Calculated properties

[hybrid DFT (HSE06)] ceria (CeO2) (space group Fm-3m), [111] axis strained uniaxially by +1%: calculated smallest direct gap = 3.731 eV [measured: unstrained CeO2 (cubic fluorite, Fm-3m): smallest direct gap 3.27 eV (powder, UV-vis absorption)]
[DFT (r2SCAN)] AgTi2S4 (space group C2/m) (remark: the magnetic order is undecided): largest atomic moment = 0.21 μB, magnetisation = 0.05 T, size of the spin polarisation at Fermi level = 37 %, lead of parallel spins over the best other order = 1 meV per magnetic atom
[DFT-PBEsol] zirconium germanate (ZrGeO4) (space group I4_1/amd): volume = 12 Å³/atom [measured: ZrGeO4 (I41/a): volume 10.41 Å³/atom (diffraction)]
[r2SCAN+rVV10] silver sulfide (Ag2S) (space group Cmcm): volume = 19 Å³/atom [measured: Ag2S (P21/c): volume 17.97 Å³/atom (diffraction)]
[PET-OMat-S (machine-learned potential)] 2H-zinc selenide: mean lattice thermal conductivity at 300 K = 13.90 W/(m K), lattice thermal conductivity across the c axis at 300 K = 13.89 W/(m K), lattice thermal conductivity along the c axis at 300 K = 13.93 W/(m K), mean lattice thermal conductivity at 300 K with a single isotope of each element = 14.60 W/(m K) [measured: ZnSe (F-43m): thermal conductivity 0.19 W/(cm K) (298 K); ZnSe (cubic, F-43m): thermal conductivity 18 W/(m K) (single crystal)]
[PBE+D3(BJ)] tetradymite-type Sb2SeTe2 (space group R-3m), sheet, 1 layer: cleavage energy = 0.4 J/m2
[DFT (r2SCAN)] Ba3Nb2O8 (space group R-3): magnetic moment = 0.0 μB/atom
[MACE-MPA-0 (machine-learned potential)] AlB2-type yttrium diboride, -1.2% equibiaxial strain in (0001): volume = 12 Å³/atom [measured: unstrained YB2 (P6/mmm): volume 11.98 Å³/atom (diffraction)]
[PET-OMAD-S (machine-learned potential)] niobium monoxide (NbO) (space group Pm-3m), at 3 GPa: volume = 12 Å³/atom [measured: NbO (Pm-3m) at ambient pressure: volume 12.44 Å³/atom (diffraction)]
[an independent-particle absorption spectrum (r2SCAN+rVV10, shifted to HSE06's gap)] Li2GeSeS2 (space group Cmc2_1): birefringence at 589 nm = 0.106, refractive index at 589 nm = 2.31, calculated height of the onset of absorption above the band gap = 0.47 eV
[r2SCAN+rVV10] AsTe (space group Fm-3m): density = 6.63 g/cm³, energy above competing phases = 125 meV/atom, cohesive energy = 2.66 eV/atom, states at Fermi level = 0.48 per eV per atom
[DFT-PBEsol] Al2Ge (space group I4/mcm): density of states within about 0.2 eV of the Fermi level = 0.387 states/eV per atom, Drude plasma energy (mean over directions) = 8.604 eV, Drude plasma energy (in the basal plane) = 8.358 eV, Drude plasma energy (along c) = 9.075 eV, resistivity times mean free path, ρλ (mean over directions) = 7.834 10⁻¹⁶ Ω m², resistivity times mean free path, ρλ (in the basal plane) = 8.304 10⁻¹⁶ Ω m²
[DFT (r2SCAN)] YNb4Fe8 (space group P6/mmm): magnetic moment = 0.0 μB/atom
[a learned potential, at 300 K with vibrations, on a structure that the potential relaxed and DFT didn't] NaLiTe (space group P4/nmm): volume at 300 K with vibrations by a learned potential = 25.16 Å³ per atom [measured: NaLiTe (Pnma): volume 25.07 Å³/atom (diffraction)]
[DFT (r2SCAN)] LiNb3O3 (space group Pm-3m): formation energy = -1.9 eV/atom
[DFT (r2SCAN)] LaBi3O4S2 (space group P21): volume = 18 Å³/atom
[PBE0] ScYSi2O7 (space group C2): calculated band gap = 7.5 eV
[DFT (r2SCAN)] double perovskite Sr2InTaO6: formation energy = -3.0 eV/atom
[r2SCAN+U] chromium vanadate (CrVO4) (space group I4_1md): formation energy = -2.3 eV/atom
[DFT (r2SCAN)] Li3Ga2 (space group R-3m): volume = 15 Å³/atom [measured: volume 15.30 Å³/atom (diffraction)]
[PET-MAD, harmonic (on a structure that the potential relaxed and DFT didn't)] PH2Cl (space group Pnma): lowest optical phonon at Γ (negative if imaginary) by a learned potential = -75 cm⁻¹, highest phonon at Γ without the LO shift by a learned potential = 2395 cm⁻¹, top of the phonon spectrum by a learned potential = 2395 cm⁻¹
[the RPA on formation and cohesion (on PBEsol's orbitals)] chalcopyrite silver gallium telluride: formation energy by the RPA = -0.32 eV per atom, cohesive energy by the RPA = 2.73 eV per atom [measured: formation enthalpy -0.3633 eV/atom, cohesive energy 2.81 eV per atom (mass spectrometry)]
[PBEsol+DMFT at 600 K with a fixed double counting, paramagnetic] Mn3Sb2As (space group Cmcm), double counting: fixed, kelvin: 600: paramagnet's gap by DMFT = 0.0 eV, paramagnet's largest lasting local moment along one axis by DMFT = 3.4 μB, largest instantaneous local moment along one axis by DMFT = 3.56 μB
[PET-OMAD-S (machine-learned potential)] lutetium (Lu) (space group P6_3/mmc), at 1.5 GPa: shear modulus (Hill average) = 28.26 GPa, Young's modulus (Hill average) = 71.98 GPa, elastic constant C11 = 95.72 GPa, elastic constant C12 = 36.73 GPa, elastic constant C13 = 26.49 GPa, elastic constant C33 = 105.8 GPa [measured: Lu (P63/mmc) at ambient pressure: Young's modulus 68.6 GPa (CRC handbook value), C12 32 GPa (single crystal, ultrasonic); Lu (hcp, P63/mmc) at ambient pressure: shear modulus 27.2 GPa, C11 88.06 GPa (single crystal, 198 K), C13 28 GPa (single crystal, 300 K, adiabatic), C33 80.86 GPa (single crystal, 300 K, adiabatic)]